DFT results

ordered Zr₀.₅Ti₀.₅Au₂ (P4/mmm)
functional: r2SCAN
permittivity at 633 nm (ε1): 6.7
permittivity at 633 nm (ε2): 21

vanadium manganese gallium carbide (V₂Mn₄Ga₃C₃) (C2/c)
functional: r2SCAN
plasma frequency: 1.73 eV
rms Fermi velocity: 1.62 ×10⁵ m/s
resistivity times mean free path: 29.5 ×10⁻¹⁶ Ω m²
lowest plasma frequency: 1.18 eV
highest plasma frequency: 2.02 eV
resistivity times mean free path along best axis: 22.5 ×10⁻¹⁶ Ω m²

B8 BaO, Na at the Ba position (Na_Ba)
functional: HSE06
transition level above valence band (+1/-1): 0.60 eV
transition level below conduction band (+1/-1): 3.21 eV

sapphire (Al₂O₃), La at the Al position (La_Al)
functional: PBE0
transition level above valence band (+2/+1): 0.74 eV
transition level above valence band (+1/0): 1.16 eV

manganese rhodium arsenide (MnRhAs₂) (Pmn2₁)
functional: r2SCAN with spin–orbit coupling
spin magnetisation: 0.62 T

Y4Mg3Rh2 (P2/m)
functional: r2SCAN
volume: 25 Å³ per atom

CaₓPb₁₋ₓSnO₃ (x = 0.5)/AgNbO₃ on a (001) SrTiO₃ substrate
functional: a dielectric-dependent hybrid with spin–orbit coupling
hole barrier from the first layer into the second: 0.066 eV
calculated first layer's gap: 3.514 eV
calculated second layer's gap: 2.178 eV

InGa3As4 (P-43m)
functional: r2SCAN+rVV10
mean linear thermal expansion (100 K): 2.8 ppm/K
mean linear thermal expansion (200 K): 5.4 ppm/K
mean linear thermal expansion (300 K): 6.1 ppm/K
mean linear thermal expansion (400 K): 6.4 ppm/K
mean linear thermal expansion (500 K): 6.5 ppm/K
mean linear thermal expansion (700 K): 6.7 ppm/K

MgTiPdZn (F-43m)
functional: r2SCAN
reflectance (450 nm): 44 %
reflectance (550 nm): 47 %
reflectance (633 nm): 51 %
reflectance (650 nm): 52 %

Na₂Cd₂F₄BrCl (I4mm)
functional: PBEsol
lowest optical phonon at the zone centre (negative if imaginary): 41.96 cm⁻¹
mean electronic relative permittivity: 2.660
long-wavelength refractive index (mean over directions): 1.631
birefringence (extraordinary less ordinary index): 0.117

NbMo5 (Cmmm)
functional: r2SCAN
highest phonon energy: 34 meV

rubidium potassium titanium chloride (RbK₂TiCl₆) (P1)
functional: r2SCAN+U+rVV10
electron mass (at 3° from c): 13 m_e
electron mass (at 4° from a): 29 m_e

lead cobalt osmium oxide (PbCoOsO₆) (P312)
functional: r2SCAN+U
nearest neighbours (Co–O): 1.89 Å
nearest neighbours (Os–O): 1.89 Å
nearest neighbours (Pb–O): 2.49 Å

Cmcm YGe3(010) on F-43m GaAs(100), fit 2
functional: r2SCAN+rVV10
shortest distance across: 2.55 Å
interface dipole: -1.55 eV

La2Ni4SnGe3 (P-4m2)
functional: r2SCAN
width of hyperbolic range: 0.00 eV
mean interband ε2 from 800 to 2500 nm: 28

BeZn3Te4 (I-42m)
functional: r2SCAN+D3(BJ)
mean electronic relative permittivity: 7.603
long-wavelength refractive index (mean over directions): 2.757
birefringence (extraordinary less ordinary index): -0.010

In₂GeSe (I4̄2d)
functional: r2SCAN
volume: 30 Å³ per atom

tantalum titanium iron arsenide (Ta₂TiFe₃As₃) (Amm2)
functional: PBEsol
magnetic moment: 0.1 μB per atom

intermetallic Ta₂PtAl (Immm)
functional: r2SCAN
field gradient Vzz (Ta): -8.70 ×10²¹ V/m²
quadrupole coupling size (Ta): 667 MHz
highest NQR line (Ta): 143 MHz
field gradient Vzz (Al): -1.97 ×10²¹ V/m²
field gradient's asymmetry (Al): 0.16

iron hafnium antimonide (Fe₂HfSb) (Fm3̄m)
functional: r2SCAN
sizes of spin moments (with spin-orbit coupling, Fe): 1.69 μB

ordered Cd₀.₅Zn₀.₅S (Pmc2₁), valence-band holes
functional: HSE06 with spin–orbit coupling
highest power factor over relaxation time (with a coefficient of at least 100 microvolt per K, 300 K): 7.8 ×10¹⁰ W/(m K² s)

intermetallic HfPt₆Sn (P4/mmm)
functional: r2SCAN
formation energy: -0.8 eV per atom

InGeWO₆ (P4₂nm)
functional: HSE06
sizes of the largest moments within atomic spheres (W): 0.42 μB

monoclinic RbTaO3 (C2/m), F on O's site, site 4i at 0.33 0 0.91, in the growth that favours it most
functional: r2SCAN with HSE06 band edges
remark: further charges may be stable
formation energy with Fermi level in mid gap: -0.95 eV

ordered W₀.₅Mo₀.₅Se₂ (Cmm2), electron self-trapping
functional: r2SCAN+rVV10
remark: no self-trapped carrier was found
trapping energy: 0.00 eV

Ba₅Si₂N₆ (P2₁2₁2₁)
functional: r2SCAN
mean Bader basin volume (Ba): 25.4 Å³
mean Bader basin volume (Si): 3.7 Å³
mean Bader basin volume (N): 18.4 Å³

intermetallic Sr₂Pb (Pnma)
functional: r2SCAN with spin–orbit coupling
remark: The undoped crystal's own electrons and holes change the coefficient by 10 μV/K or more up to 10¹⁹ per cm³ at 600 K and up to 10²⁰ at 900 K, and the second set's often at heavier doping and lower temperature too. Those values, of which some even have their sign reversed, hang on the gap, and on giving electrons and holes the same relaxation time. r2SCAN usually makes a gap too narrow. HSE06 gives these bands a gap of 0.12 eV
undoped conductivity over relaxation time (c, 900 K): 0.67 ×10¹⁸ per Ω m s

lithium tantalum oxide (LiTaO₃) (Pnna)
functional: r2SCAN
volume: 11 Å³ per atom
observed: LiTaO3 (R3c): volume 10.56 Å³/atom (diffraction)

BaCa(O2)2 (P-1), (001) surface, ending in O over Ba, from the bulk band edges
functional: HSE06
surface electron affinity: 0.9 eV

honeycomb layered Na₃Co₂SbO₆
functional: r2SCAN+U
electron effective mass: 0.47 electron masses

cesium rubidium indium bromide (CsRbIn₂Br₆) (Cm)
functional: r2SCAN
density: 3.563 g/cm³
mean distance to the nearest neighbour: 2.783 Å
lattice constant a: 15.77 Å
lattice constant b: 9.224 Å
lattice constant c: 6.477 Å
β of the conventional cell: 113.4 °

Zr2TaMn3 (P4/mmm), on the lattice of Ti2TaMn3
functional: r2SCAN
remark: doubtful: the cells may be in different spin or electronic states, so their differences needn't come from the stated change
density of states within about 0.2 eV of the Fermi level: 0.585 states/eV per atom